DFT results

delafossite AgInO2 (R-3m) / HSE06 hybrid DFT (remark: doubtful) / hole effective mass m_h* harmonically averaged over directions 1.291 m_0
CdMnPtO₆ (P3̄1c) / HSE06 hybrid DFT / theoretical direct gap E_g^dir 0.33 eV
Mn₂Co₂PdPt₅Ni₆ (Fmm2) / PET-OMat-S (machine-learned potential) / formation energy -0.16 eV per atom
MgCl₂/GaS vdW heterojunction / r²SCAN+rVV10 / E_b 10.4 meV Å⁻² / interlayer spacing 3.45 Å / interface dipole energy -0.0632 eV
Li2H6PtO6 (P-3), -2.25% biaxial strain in the (0001) plane, other dimensions held / rVV10 (remark: without LO-TO splitting) / highest Γ-point phonon frequency 3391 cm-1
La2ThHfO7 (Cmcm) / r²SCAN+rVV10 / formation energy -3.90 eV per atom
LuFe₄Al₈ (I4/mmm), neutral aluminum monovacancy (14-fold site), 26-atom supercell / HSEsol (remark: doubtful) / total spin moment per cell 18.73 Bohr magnetons
FeCoPt₃ (P2₁/m) / r2SCAN meta-GGA / mean Bader charge on iron atoms 0.92 e / mean Bader charge on cobalt atoms 0.53 e / mean Bader charge on platinum atoms -0.48 e
MnWO₄ (manganese tungsten oxide) (P2/c) / mTASK (remark: not the ground state) / largest on-site spin moment 4.662 Bohr magnetons [measured: ordered moment = 4.6 μB (for Mn, at a low temperature, by neutron powder diffraction, on a polycrystal)]
La₂Ni₃Si₅ (Ibam) / r2SCAN meta-GGA / ε″ (interband, 3 eV) 15 / ε″ (interband, 5 eV) 12
Na₂ZnV₂O₇ (P4̄2₁m), valence-band holes / r²SCAN + spin-orbit coupling / 300 K Seebeck coefficient when doped to 1e+18 carriers per cubic centimeter 696 uV/K / 300 K Seebeck coefficient when doped to 1e+19 carriers per cubic centimeter 498 uV/K / 300 K Seebeck coefficient when doped to 1e+20 carriers per cubic centimeter 301 uV/K / 300 K Seebeck coefficient when doped to 1e+21 carriers per cubic centimeter 119 uV/K
CaYRh₂As₂ (P3̄m1) / r2SCAN meta-GGA / L* 75 / color coordinate a* 7 / CIELAB b* 0.00 / C* 7
alpha-elemental tantalum / revPBE+D3 / compressional wave velocity v_p 4.26 km s⁻¹ / transverse speed of sound 2.10 km s⁻¹ / Debye characteristic temperature 269 K [measured: longitudinal speed of sound = 4240 m/s (bcc (A2)), transverse speed of sound = 2.03 km/s, Debye temperature = 247 K (bcc, 0 K)]
Ta₂MoS₅Se (Cm), nanosheet, 1 monolayer / r²SCAN+D3(BJ) / energy of cleavage 0.47 J/m²
Hg₂SnGeAs₄ (I4̄) / HSE06 hybrid DFT / formation energy -0.06 eV per atom
K₂CeBr₂Cl₄ (C2/m) / HSE06 hybrid DFT / theoretical direct gap E_g^dir 3.07 eV / theoretical band gap in the presence of spin-orbit coupling 2.81 eV / theoretical spin-orbit-corrected direct band-gap energy 2.86 eV
MnBr₂·4H₂O (P2₁/c) / r²SCAN+U+rVV10 / distance to the convex hull 0.0 meV per atom / calculated density 2.83 g/cm³
Zr4CuAg (P4/mmm) / r2SCAN meta-GGA / shortest Zr–Cu distance 2.85 Å / shortest Zr–Ag distance 3.02 Å
BaCa₂ZnSe₄ (Cmcm) / r²SCAN + spin-orbit coupling / energy separation of the spin-split valence bands 0.00 meV / spin-splitting coefficient α_VB 0.00 eV Å / spin splitting of the conduction band 0.00 meV / conduction-band spin-splitting coefficient α 0.00 eV Å
DyRhGe₂ (Immm) / r2SCAN meta-GGA / ε″ (interband, 0.5 eV) 46 / ε″ (interband, 0.75 eV) 30 / ε″ (interband, 1 eV) 26 / ε″ (interband, 1.25 eV) 22 / ε″ (interband, 1.5 eV) 19 / ε″ (interband, 2 eV) 16
Tl₃CeSb₂S₆ (C2/m) / HSE06 hybrid DFT / theoretical direct gap E_g^dir 1.39 eV
Ti₆O (Cmmm) / r2SCAN meta-GGA / DOS at E_F 0.70 per eV per atom
antiperovskite Mn4N (Pm-3m), at 3 GPa / DFT (PBEsol) / D(E) averaged from about 0.2 eV below to about 0.2 eV above E_F 0.940 states/eV per atom / spin polarization near the Fermi level 60.45 % / largest on-site spin moment 3.010 Bohr magnetons [measured: Mn4N (perovskite type, Pm-3m) at ambient pressure: ordered moment = 0.9 μB (for Mn, Mn(f) site, antiparallel to Mn(e))]
TiWO5 (C2) / a learned potential, harmonic, on a structure that the potential relaxed and DFT didn't / lowest Γ-point optical phonon frequency from a machine-learned potential (negative if imaginary) -42 cm-1 / ω_max(Γ) (MLIP, no LO-TO splitting) 1032 cm-1 / lowest phonon frequency at cell-doubling wavevectors from a machine-learning potential (negative if imaginary) -111 cm-1 / wavenumber of the largest imaginary mode from a machine-learned force field (written as negative, 0 if absent) -111 cm-1 / phonon ω_max (MLIP) 1088 cm-1